formula	space group	system	method	remark	result
Al6Ge5	R-3c	(0001) surface, ending in Ge over 3 Al	r²SCAN	-	workfunction 4.89 eV
intermetallic FeAu<sub>5</sub>	Cmmm	in the PdAu<sub>5</sub> lattice	GGA-PBEsol	-	lowest zone-center optical phonon frequency (negative if imaginary) 63.36 cm⁻¹
lanthanum iridium antimonide (La<sub>2</sub>Ir<sub>3</sub>Sb<sub>4</sub>)	Pnma	121Sb Mössbauer spectroscopy	r²SCAN	-	site-averaged isomer shift δ<sub>IS</sub> (rel. to InSb) 1.35 mm/s
rubidium lanthanum samarium sulfide (Rb<sub>3</sub>La<sub>2</sub>SmS<sub>6</sub>)	C2/m	-	HSE	4f levels left out	calculated E<sub>g</sub>^dir 3.57 eV
barium magnesium germanide (BaMg<sub>3</sub>Ge<sub>2</sub>)	C2/m	-	r²SCAN	-	elastic stiffness constant C<sub>44</sub> 42.3 GPa; elastic stiffness constant C<sub>55</sub> 30.0 GPa; elastic stiffness constant C<sub>66</sub> 31.4 GPa; elastic stiffness constant C<sub>15</sub> -0.4 GPa; elastic stiffness constant C<sub>25</sub> -5.4 GPa; elastic stiffness constant C<sub>35</sub> -1.4 GPa
Sc4HfPt5	P4/mmm	-	r²SCAN	-	ρλ along the worst axis 11.0 ×10⁻¹⁶ Ω m²
yttrium copper magnesium sulfide (YCuMg<sub>3</sub>S<sub>5</sub>)	Cmcm	-	a hybrid's calculation of manganese's light (HSE06 ΔSCF on r²SCAN+U's structure, scaled to measurement)	-	photon energy of Mn(II) emission 1.8 eV
orthorhombic calcium zirconate	-	(010) slab, O-terminated, with Zr beneath, from the bulk band edges	HSE	-	conduction band minimum below the vacuum level 1.34 eV
vanadium iron antimonide (VFeSb)	F-43m	-	r²SCAN	-	DOS spin polarization at E<sub>F</sub> 97 %
F<sub>5</sub>RbSbTl	Cmcm	121Sb Mössbauer spectroscopy	r²SCAN	-	δ<sub>IS</sub> (Sb, rel. to InSb) -4.62 mm/s; eQV_zz(Sb) 13.68 mm/s; Sb-site V<sub>zz</sub> -31.2 ×10²¹ V/m²; asymmetry parameter of the electric field gradient at Sb 0.13
ordered Hg<sub>0.4</sub>Zn<sub>0.6</sub>Se<sub>0.8</sub>Te<sub>0.2</sub>	R3m	+1% (0001) biaxial strain	BEEF-vdW	-	lowest zone-center optical phonon frequency (negative if imaginary) 16.44 cm⁻¹
Bi2MgO6	P42/mnm	-	r²SCAN+rVV10	-	calculated density 7.88 g/cc; cohesive energy E<sub>c</sub> 4.12 eV/atom
KHg2CoO4	I222	-	HSE	-	maximum magnitude of the atomic-sphere moment μ(Co) 2.91 μB; maximum magnitude of the atomic-sphere moment μ(O) 0.19 μB
inverse spinel MgGa2O4	Imma	Ga on Mg's site	r²SCAN with HSE06 band edges	further charges may be stable	(+1/0) thermodynamic transition level above the valence band edge 4.51 eV; (+1/0) thermodynamic transition level below the conduction band edge 0.04 eV
rubidium silver fluoride (Rb<sub>2</sub>AgF<sub>5</sub>)	P4/mmm	-	r²SCAN	without LO-TO splitting	ω<sub>max</sub>(Γ) 561 cm⁻¹
nickel palladium germanide (Ni<sub>2</sub>Pd<sub>4</sub>Ge<sub>3</sub>)	Amm2	+1% (001) biaxial strain	MACE-MPA-0 (machine-learned potential)	-	E<sub>strained</sub> − E<sub>unstrained</sub> 1.112 meV/atom; average in-plane normal stress (+ tensile, − compressive) 1.277 GPa